{"compound": "Cs4Cd2Br3Cl5", "space_group": "Pm", "method": "r2SCAN+rVV10", "ΔHf [eV/atom]": -1.84}
{"compound": "trigonal Na2TeI6", "space_group": "P-31c", "method": "r2SCAN+rVV10", "ΔHf [eV/atom]": -0.73}
{"compound": "orthorhombic BaHf2GeS6", "space_group": "Pmc2_1", "method": "r²SCAN", "ΔHf [eV/atom]": -1.65}
{"compound": "MnO", "space_group": "P42/mnm", "method": "r2SCAN+U", "ΔHf [eV/atom]": -1.93, "experiment": "MnO (Fm-3m): formation enthalpy = -385.2 kJ/mol (powder, tabulated thermochemical value)"}